Task: estimate the r²SCAN result for ordered Sc$_{0.5}$Al$_{0.5}$N (Pmc2$_1$).
Answer: bulk elastic modulus 159 GPa

Task: estimate the r²SCAN result for lithium radium arsenide (Li$_4$RaAs$_2$) (R$\bar{3}$m).
Answer: ΔE$_{hull}$ 0.0 meV/atom, atomisation energy per atom 2.87 eV atom⁻¹, ρ 4.45 g/cm3 and energy of formation including the spin-orbit interaction -0.941 eV atom⁻¹

Q: What does GGA-PBEsol give for lanthanum oxide (La$_2$O) (P4/mmm)?
A: The resistivity ρ at 300 K is 32.2 micro-ohm cm.

Task: estimate the r2SCAN+rVV10 result for calcium magnesium phosphide (Ca$_3$MgP) (P2$_1$/m).
Answer: ħω_p 1.95 eV, r.m.s. Fermi speed 3.46 ×10⁵ m/s, figure of merit ρ$_{0λ}$ 51.5 ×10⁻¹⁶ Ω m², smallest principal plasma frequency 0.73 eV, ω$_p$,max 2.90 eV and resistivity–mean free path product along the best axis 27.3 ×10⁻¹⁶ Ω m²

Task: estimate the r²SCAN result for V$_\text{Ga}$[0] in zinc-blende gallium monophosphide (F$\bar{4}$3m) (Ga-rich conditions).
Answer: formation energy 4.83 eV

Q: What does GW (G0W0@r2SCAN) give for barium zirconium oxide (Ba$_4$ZrO$_6$) (R$\bar{3}$c)?
A: The computed energy band gap is 4.99 eV.

Task: estimate the r2SCAN+rVV10 result for TbTlP$_2$Se$_6$ (P2$_1$).
Answer: nearest-neighbour P–Se distance 2.13 angstrom, nearest-neighbour Tb–Se distance 2.97 angstrom and nearest-neighbour Tl–Se distance 3.22 angstrom

Q: What does r²SCAN give for the Mn-Ni-Ga compound MnNi$_4$Ga$_3$ (R$\bar{3}$m)?
A: The Im ε$_{inter}$ at ħω = 3 eV is 10 and the Im ε$_{inter}$ at ħω = 5 eV is 8.3.

Task: estimate the r²SCAN result for NiYSiC (P4/nmm).
Answer: density of states at the Fermi level 0.36 per eV per atom

Q: What does r²SCAN give for the Zr-Cu-Hg compound ZrCu$_2$Hg (Fm$\bar{3}$m)?
A: The formation energy is -0.16 eV atom⁻¹.

As measured, TiLi2TeO6 (Pnn2) has a band gap of 3.67 eV.
Q: What does AK13 give for TiLi$_2$TeO$_6$ (R3)?
A: The computed maximum gap around the Fermi energy is 2.820 eV and the computed E$_{gap}$ (HOMO-LUMO) is 2.820 eV.

Q: What does r2SCAN+rVV10 give for ordered In$_{0.5}$Al$_{0.5}$S (C2/m) (remark: without LO-TO splitting)?
A: The top zone-centre optical mode is 538 1/cm.

Task: estimate the HSE06+SOC result for CB electrons in antiperovskite PbSc$_3$B.
Answer: 600 K Seebeck coefficient when doped to 1e+18 carriers per cubic centimeter 33 μV K⁻¹, 600 K Seebeck coefficient when doped to 1e+19 carriers per cubic centimeter 32 μV K⁻¹, 600 K Seebeck coefficient when doped to 1e+20 carriers per cubic centimeter 22 μV K⁻¹ and 600 K Seebeck coefficient when doped to 1e+21 carriers per cubic centimeter -41 μV K⁻¹

Q: What does r2SCAN+U give for titanium niobium oxide (TiNb$_3$O$_6$) (R$\bar{3}$)?
A: The clamped-ion dielectric permittivity ε(∞) is 8.95, the ionic dielectric constant is 12.0, the index of refraction is 2.99, the optical anisotropy Δn is 0.152, the sub-gap reflectivity R is 0.249 and the electronic polarisability is 22.7 Å³ per formula unit.

Task: estimate the r²SCAN result for magnesium zirconium carbide (Mg$_2$Zr$_2$C) (R$\bar{3}$m).
Answer: ħω_p 3.29 eV, r.m.s. Fermi speed 4.47 ×10⁵ m/s, figure of merit ρ$_{0λ}$ 22.5 ×10⁻¹⁶ Ω m², smallest principal plasma frequency 2.55 eV, ω$_p$,max 3.60 eV and resistivity–mean free path product along the best axis 18.7 ×10⁻¹⁶ Ω m²

Task: estimate the PET-MAD-S 1.6 (machine-learned potential) result for Mg3BN3 (P63/mmc) (+1.5% biaxial strain in the (0001) plane, other dimensions held).
Answer: lowest ω$_{opt}$(Γ) (< 0 if imaginary) 58.69 1/cm